DFT results

ScNb3C2P2 [P3m1], +1% uniaxial strain along [1-100], other dimensions held; hybrid DFT (HSE06); calculated energy band gap 0.00 eV
Ca3Al2Hf2SiO12 [#98], site: Ca2; an estimate of Ce³⁺'s light (PBEsol ΔSCF and a learned potential's force constants); estimated ΔE_Stokes(Ce³⁺) 0.23 eV; estimated PL linewidth of each Ce(III) doublet component at T = 300 K 202 meV
LaMn4Sn6 [#121]; DFT (r2SCAN); magnitude of C_Q(Mn) 41.4 MHz; max. NQR freq. (Mn) 11.3 MHz
V2Co9Ga [#123]; DFT (r2SCAN); shear modulus 85.0 GPa; Young's modulus 224 GPa; Poisson's ratio 0.32; density 8.80 g/cm3; inverse volume compressibility 205 GPa; universal anisotropic index 4.0
Nb2IrCo [#166]; vdW-DF (remark: doubtful: it includes the strain energy of another functional's geometry); E_f -0.12 eV/atom
Pt2B [Pnnm], (111) surface; DFT (r2SCAN); WF 5.51 eV
FeZr2S4 [#8], calculated at 300 K; DFT (r2SCAN); median free path ℓ of the phonons that carry heat 110 nm; median phonon group velocity (heat-carrying modes) 3.0 km s⁻¹; median τ_ph (heat carriers) 30 ps
BaCoO3 [#63]; r2SCAN+U; mean Bader atomic volume of barium 24.2 Å3; mean Bader atomic volume of cobalt 7.6 Å3; mean Bader atomic volume of oxygen 14.6 Å3
SrMnSb2(001) surface [#129], top layer Sr, then Sb and, on the other side, top layer 2 Sb, then Sr; r2SCAN+rVV10; average surface energy of the two slab faces 1.14 J m⁻²; mean direction-averaged surface stress (tensile positive) 1.0 N/m
Ca2CdSnCl8 [#10]; r2SCAN+rVV10; m*_DOS (electrons) 3.2 m₀; effective density of states for electrons at T = 300 K 1.4e+20 cm⁻³; energy difference between the first and second conduction bands 0.01 eV; hole mass 1.3 m₀; DOS effective mass m*_DOS (holes) 1.8 m₀; N_V (300 K) 5.9e+19 cm⁻³
Lu3NiRh2 [#123]; DFT (r2SCAN); ratio of absorption cross-section to particle volume for a small sphere suspended in water at wavelengths of 400 to 700 nm 26 μm²/μm³; ratio of absorption cross-section to particle volume for a small sphere suspended in water at wavelengths of 700 to 1350 nm 6.2 μm²/μm³
C6H6N4O [#14]; r2SCAN+rVV10; E_f -0.08 eV/atom
Ca2Cu2In [#71]; DFT (r2SCAN); DOS at E_F 0.37 per eV per atom
beta-tridymite SiO2; r2SCAN shifted to the HSE06 gap; photon energy hν at the 1 per micron onset of direct absorption 9.14 eV; calculated absorption threshold measured from the band-gap energy 1.98 eV; photon energy hν at the 10 per micron onset of direct absorption 9.55 eV; optical absorption coefficient for vertical transitions at a wavelength of 589 nm 0.00 per μm; limiting efficiency of a 0.5-micrometre-thick solar cell based on the direct absorption spectrum 0.0 %
Li4Cr3Sn2V3O16 [P1]; r2SCAN+U shifted to the HSE06 gap; RI at 589 nm (11° from the c axis) 2.12; n(589 nm) at 26° from the b axis 2.21; refractive index at 589 nm for light polarized at 55° to a 2.59
Ga2Sb4N3As3 [#25], lattice fixed to that of Ga2Al4N3As3; hybrid DFT (HSE06) (remark: without LO-TO splitting); ω_max(Γ) 722 1/cm
BaAl2Si2O8 [#147]; hybrid DFT (HSE06); lowest Γ-point phonon frequency excluding acoustic modes (imaginary reported as negative) 79.39 1/cm
Ca2ZnSn3 [#194]; DFT (r2SCAN); color coordinate L* 81; CIELAB red-green coordinate a* 0.00; CIELAB b* 0.00; C*_ab 1
Pb6B10O21 [#2], Si_{B} center, Wyckoff position 2i (0.44, 0.57, 0.8), at the chemical potential limit that most favours the defect; r2SCAN with HSE06 band edges; formation energy E_f of the defect with charge +1 for a Fermi level at the top of the valence band -1.34 eV; formation energy E_f of the defect with charge 0 for a Fermi level at the top of the valence band 1.97 eV; formation energy E_f of the defect with charge -1 for a Fermi level at the top of the valence band 6.05 eV
BaSi7P10 [#1], mobile holes (h⁺); r2SCAN + spin-orbit coupling (remark: The undoped crystal's own electrons and holes change the coefficient by 10 μV/K or more up to 10¹⁸ per cm³ at 900 K, and the second set's often at heavier doping and lower temperature too. Those values hang on the gap, and on giving electrons and holes the same relaxation time. r2SCAN usually makes a gap too narrow. HSE06 gives these bands a gap of 1.38 eV); S at carrier concentration 1e+18 cm⁻³ and T = 300 K 596 μV/K; S at carrier concentration 1e+19 cm⁻³ and T = 300 K 399 μV/K; S at carrier concentration 1e+20 cm⁻³ and T = 300 K 208 μV/K; S at carrier concentration 1e+21 cm⁻³ and T = 300 K 49 μV/K
ordered SrSe0.5S0.5 [#129]; r2SCAN+rVV10; B_0 50 GPa
Hf3Sb [#221]; hybrid DFT (HSE06) (remark: doubtful: it includes the strain energy of another functional's geometry); E_f -0.29 eV/atom
Ti6O [#163]; DFT (r2SCAN); frequency of the highest phonon mode 511 1/cm; ⟨ω_ph⟩ 257 1/cm; Debye temperature Θ_D based on the mean phonon frequency ⟨ω⟩ 494 K; largest phonon band gap 126 1/cm; zero-point energy correction 47.9 meV per atom; specific isochoric heat capacity c_v at T = 298 K 0.500 J g⁻¹ K⁻¹
In2PbGeTe2 [#8], under biaxial strain of +3% in the (001) plane, other dimensions fixed; r2SCAN+rVV10 (remark: doubtful: differences from other cells or methods may come from unequal k-meshes, smearings or other settings); lowest Γ-point phonon frequency excluding acoustic modes (imaginary reported as negative) 27.98 1/cm
K2PaNpO6 [#225]; DFT (r2SCAN); μ_0M_s 0.14 T
AgPbTeF [P4/nmm], at 6 GPa; DFT (PBEsol); lowest Γ-point phonon frequency excluding acoustic modes (imaginary reported as negative) 48.28 1/cm; mean high-frequency relative permittivity 12.54; orientationally averaged refractive index in the long-wavelength limit 3.541
ordered Cd0.5Zn0.5Se [#5], Zn_{i}^{0} center, supercell size: 36 atoms, reference: pure elements; PET-OMat-S (machine-learned potential); E_f 1.82 eV
BaSr3Ca2 [#123]; DFT (r2SCAN); atomic volume 53.1 Å3/atom
K4Mo5O15(SeO3)2·2H2O [#5]; hybrid DFT (HSE06); calculated energy band gap 4.14 eV
1T-ZrS2; HSE06+D3; length of lattice vector a 3.623 angstrom; c-axis lattice parameter 5.642 angstrom; vs lab value: a = 3.687, c = 5.862 Å (hexagonal)
NdPtSb [P63mc]; DFT (r2SCAN); Sb-site V_zz -5.45 ×10²¹ V/m²; (V_xx − V_yy)/V_zz at the Sb site 0.00; magnitude of C_Q(Sb) 71.6 MHz; max. NQR freq. (Sb) 21.5 MHz
Mn22GaB6 [#216]; DFT (r2SCAN); highest magnetic moment on any atom 3.51 μ_B; μ_0M_s 0.02 T; spin polarization ratio at the Fermi energy (absolute value) 10 %